Computed values

crystal; space group; case; theory; remark; result; measured
Pd₅GaAl₂; Pbam; -; DFT-r2SCAN; -; "principal EFG component Vzz at the Ga site 5.12 ×10²¹ V/m²; EFG asymmetry parameter η at the Ga site 0.69; Ga quadrupolar coupling constant CQ (absolute value) 21.2 MHz; highest Ga NQR frequency 11.4 MHz; principal EFG component Vzz at the Al site 1.17 ×10²¹ V/m²; EFG asymmetry parameter η at the Al site 0.05"; -
(001)-oriented Rb₄B₉S₉ surface; P-1; Rb-terminated, with S beneath; DFT-r2SCAN; -; directionally averaged tensile surface stress -0.1 N/m; -
TiSSe; P6₃mc; -; rVV10; -; frequency of the lowest Γ-point optical mode (negative values denote imaginary frequencies) 24.06 cm-1; -
CsTlSiSe₃; P-1; -; r²SCAN+rVV10; -; "4p orbital population per Se atom (occupied states) 4.6; DOS-weighted average of E − E_VBM over occupied Se 4p states -1.89 eV"; -
CdSb₂; I4₁22; -; optB88-vdW; -; mean atomic volume 33 Å3/atom; -
YScAu2Ge2; P3m1; -; DFT-r2SCAN; metallic, and in good metals electrons carry most of the heat; "K/G 2.10; longitudinal sound velocity 4.30 km/s; transverse sound velocity 2.32 km/s; average sound velocity 2.59 km/s; T_Debye 285 K; theoretical minimum κL 0.68 W/m-K"; -
UReO₆; P-3; -; r²SCAN+rVV10; -; net magnetic moment μ 0.0 μB per atom; -
4H-SiC(000-1) contacted by ScPt₃; -; -; DFT-r2SCAN; -; interface energy 1.29 J/m2; -
KPbTbBr₆; P-31c; -; r²SCAN+rVV10; -; valence-band separation Ev1 − Ev2 0.00 eV; -
Li2PaCoH8; P2/m; -; DFT-r2SCAN; -; "CIELAB lightness 43; CIE 1976 a* coordinate 1; yellowness (b*) -12; CIE 1976 a,b chroma 12"; -
Fm-3m LiBr(110) on R3m BaTiO3(11-20), fit 2; -; -; r²SCAN+rVV10; -; "ideal work of separation (W_sep) 1.23 J/m2; minimum atom–atom distance between film and substrate 1.79 angstrom; interface dipole barrier -0.0453 eV"; -
CuMoO₄-III; -; -; r²SCAN+U; -; "mass density 5.54 g/cm^3; energy above the convex hull of competing phases -12 meV per atom"; -
Co₃Rh₂Ir₄; C2/m; -; DFT-r2SCAN; -; "mean Bader basin volume V_Bader of Co 10.0 Å³; mean Bader basin volume V_Bader of Rh 13.6 Å³; mean Bader basin volume V_Bader of Ir 15.3 Å³"; -
Ca₂ScRh₇P₃; I-4m2; -; DFT-r2SCAN; -; mean atomic volume 16 Å3/atom; -
Rh2CrSn; I4/mmm; -; DFT-PBEsol; -; "current-weighted carrier mean free path ℓ (300 K) 6.1 nm; absolute value of the transport spin polarization 0.0 %"; -
cubic Li₂Se(111) on a hexagonal CdSe(10-10) substrate; -; -; r²SCAN+rVV10; -; "ideal work of separation (W_sep) 0.550 J/m2; minimum atom–atom distance between film and substrate 2.45 angstrom; interface dipole barrier -1.72 eV"; -
Rh₂CoAl₂; I4/mmm; -; PBEsol+DMFT; -; "highest long-lived on-site d-electron moment in the paramagnetic (PM) phase 1.891 μB; largest instantaneous d-shell magnetic moment 2.004 μB"; -
ordered Ba₀.₂₅Sr₀.₅Ca₀.₂₅Se₀.₂₅S₀.₇₅; Pm; -; DFT-PBEsol; doubtful; me* 0.40 m0; -
layered perovskite Sr₂RuO₄; I4/mmm; -; MS2; -; "stiffness matrix element C33 247 GPa; stiffness matrix element C44 63.9 GPa; stiffness matrix element C66 50.6 GPa"; C33 257.2 GPa (tetragonal layered perovskite, single crystal, 4 K, resonant ultrasound spectroscopy), C44 69.5 GPa (tetragonal layered perovskite, single crystal, 4 K, resonant ultrasound spectroscopy), C66 65.5 GPa (tetragonal layered perovskite, single crystal, 4 K, resonant ultrasound spectroscopy)
La5FeAg2; Pbam; -; DFT-r2SCAN; -; "principal EFG component Vzz at the Fe site 10.6 ×10²¹ V/m²; EFG asymmetry parameter η at the Fe site 0.17; principal EFG component Vzz at the Ag site 5.10 ×10²¹ V/m²; EFG asymmetry parameter η at the Ag site 0.98"; -
MnGeO₂; P2₁; -; r²SCAN+U+rVV10 shifted to the HSE06 gap; -; "refractive index extrapolated to infinite wavelength 2.35; high-frequency dielectric constant 5.52; 589 nm refractive index 2.58; Δn(λ → ∞) 0.399; refractive-index anisotropy at 589 nm 0.674; direct-transition absorption onset at α = 1 × 10⁴ cm⁻¹ 2.68 eV"; -
NaTl₂MnBr₅; Cmc2₁; -; r²SCAN+U+rVV10; -; net magnetic moment μ 0.0 μB per atom; -
MgCd₅Te₆; C222; strained +4.5% in shear between [010] and [001]; DFT-r2SCAN; -; "E_strain 4.348 meV per atom; σ_shear 0.885 GPa"; -
cubic ZnSe(100) on a monoclinic HfSe₃(001) substrate; -; -; r²SCAN+rVV10; -; "ideal work of separation (W_sep) 0.301 J/m2; minimum atom–atom distance between film and substrate 2.96 angstrom; interface dipole barrier 0.600 eV"; -